| Formula | Symmetry | Case | Theory | Remark | E$_{form}$ [eV per atom] | experiment |
|---|---|---|---|---|---|---|
| NaLi2InBr6 | R3 | - | r2SCAN+rVV10 | - | -1.44 | - |
| K3Au3As2 | R-3m | - | r2SCAN+rVV10 | - | -0.54 | - |
| rhenium aluminum silicide Re$_{3}$Al$_{2}$Si$_{4}$ | C2, #5 | - | r²SCAN | - | -0.34 | - |
| cesium potassium actinium chloride Cs$_{2}$KAcCl$_{6}$ | P2$_{1}$/c, #14 | - | r2SCAN+rVV10 | - | -2.56 | - |
| BrCl$_{5}$Rb$_{2}$Sn | I4mm, #107 | - | r2SCAN+rVV10 | - | -1.76 | - |
| (Ta$_{x}$Cr$_{1-x}$)$_{2}$AlC (x = 0.25) | P6$_{3}$/mmc, #194 | statistically disordered mixed crystal | r²SCAN | - | -0.19 | - |
| rock-salt ScN | Fm-3m | - | r²SCAN | - | -2.22 | formation enthalpy -284.5 kJ/mol (single crystal, 298 K) |
| magnesium platinum zinc antimonide MgPt$_{4}$ZnSb | P4/mmm, #123 | - | PET-OMat-S (machine-learned potential) | - | -0.52 | - |
| Y2InGaAl3Sb7 | Cm | - | GGA-PBEsol | - | -0.23 | - |
| potassium dysprosium vanadium oxide K$_{3}$DyV$_{2}$O$_{8}$ | P$\bar{3}$m1, #164 | - | r²SCAN | - | -2.81 | - |
| huntite-type B$_{4}$CeO$_{12}$Sc$_{3}$ | - | - | r2SCAN+U | - | -3.38 | - |
| lanthanum copper oxide La$_{4}$Cu$_{2}$O | I4/mmm, #139 | - | r²SCAN | - | -0.93 | - |
| delafossite AgGaO$_{2}$ | R$\bar{3}$m, #166 | - | BEEF-vdW | - | -1.22 | - |
| rubidium gadolinium yttrium oxide Rb$_{2}$GdYO$_{4}$ | P$\bar{3}$m1, #164 | - | r²SCAN | - | -2.91 | - |
| magnesium zinc sulfide Mg$_{3}$ZnS$_{4}$ | P$\bar{4}$3m, #215 | - | r²SCAN | - | -1.48 | - |
| Fe-Ni-Al compound FeNi$_{5}$Al$_{2}$ | Pbam, #55 | - | r²SCAN | - | -0.40 | - |
| AsCdSe$_{3}$Tl | Pmn2$_{1}$, #31 | - | r²SCAN | - | -0.43 | - |
| Ca$_{2}$Sb$_{2}$SeSr$_{2}$ | I4/mmm, #139 | - | HSE | - | -1.36 | - |
| Gd-211 (BaCuGd$_{2}$O$_{5}$) | - | - | r²SCAN | - | -2.91 | - |
| cesium lithium silver fluoride Cs$_{2}$LiAgF$_{4}$ | I$\bar{4}$, #82 | - | r²SCAN | - | -2.46 | - |
| CaZnOS | P63mc | - | r²SCAN | - | -2.10 | - |
| copper magnesium arsenide CuMgAs | P6$_{3}$mc, #186 | - | HSE | - | -0.43 | - |
| Sc6Fe2Co | Immm | - | r²SCAN | - | -0.02 | - |
| Cu-Zn-Ga compound Cu$_{14}$ZnGa | Amm2, #38 | - | r²SCAN | - | -0.03 | - |
| (C$_{5}$H$_{9}$N$_{2}$)(HF$_{2}$) | P2$_{1}$/m, #11 | - | r2SCAN+rVV10 | - | -0.43 | - |
| YSc2InN4 | Cmmm | - | WC | - | -1.39 | - |
| Br$_{6}$I$_{2}$PaTl$_{3}$ | C2/m, #12 | - | r2SCAN+rVV10 | - | -1.14 | - |
| silver iron tin sulfide Ag$_{2}$FeSnS$_{4}$ | Pmn2$_{1}$, #31 | - | r²SCAN | not the ground state; doubtful: it includes the strain energy of another functional's geometry | -0.38 | Ag2FeSnS4 (I-42m): formation enthalpy -322.1 kJ/mol (298 K, solid-state EMF) |
| Ge$_{2}$Nb$_{3}$SiTi$_{3}$ | P$\bar{6}$2m, #189 | - | mBEEF | - | -0.62 | - |
| barium calcium nickel fluoride BaCaNiF$_{7}$ | P2$_{1}$/c, #14 | - | r2SCAN+U | - | -3.29 | - |
| AlC$_{2}$O$_{6}$Rb | R$\bar{3}$, #148 | - | SevenNet-0 (machine-learned potential) | - | -1.97 | - |
| iron germanide Fe$_{2}$Ge$_{3}$ | P$\bar{4}$c2, #116 | - | rVV10 | - | -0.04 | - |